DFT results

When CoIr3 (Pmm2) is calculated with DFT-r2SCAN, the ΔE_f is 0.03 eV per atom.
We ran DFT-r2SCAN on ScPt₃ (P6₃/mmc) and found that its ΔE_f is -1.08 eV per atom. Experimentally, ScPt3 (Pm-3m) has a formation enthalpy of -380 kJ/mol.
We ran PBE+D3 on MnGeAs₂ (I4̄2d) and found that its ΔE_f is 0.02 eV per atom.
When GdAl₂Si₂ (P3̄m1) is calculated with DFT-r2SCAN, the ΔE_f is -0.41 eV per atom.